crystal & space group & system & functional & volume [Å³/atom] & experimental value \\
\hline
ReTiPb$_2$O$_6$ & C2/m & - & r2SCAN meta-GGA & 12.5 & - \\
ZnTi4N3 & P63/mmc & - & r2SCAN meta-GGA & 11.2 & - \\
ZnCuBa$_4$ & P4/mmm & - & r2SCAN meta-GGA & 42.2 & - \\
PaLuO$_4$ & Pmmn & - & r2SCAN meta-GGA & 12.6 & - \\
CoLaP & I4$_1$md & biaxial ε$_∥$ = -0.8%, (001) plane & GGA-PBEsol & 18.0 & - \\
Al$_5$Ru$_4$Ni & P4/mmm & - & r2SCAN meta-GGA & 13.0 & - \\
Tutton salt Rb$_2$Mg(SeO$_4$)$_2$·6H$_2$O & - & - & r2SCAN meta-GGA & 11.6 & - \\
TaPd3 & P63/mmc & - & GGA-PBEsol & 15.0 & TaPd3 (I4/mmm): volume 15.01 Å³/atom (diffraction) \\
TeSeO4 & Ima2 & -4.5% biaxial strain in the (100) plane & GGA-PBEsol & 14.1 & unstrained TeSeO4 (P1): volume 15.14 Å³/atom (diffraction) \\
GeSi7 & P-4m2 & -3% uniaxial strain along [001] & GGA-PBEsol & 20.1 & - \\
D022 Al$_3$Nb & I4/mmm & - & PBE+D3 & 15.4 & - \\
VW3 & P4/mmm & - & vdW-DF3-opt2 & 15.2 & - \\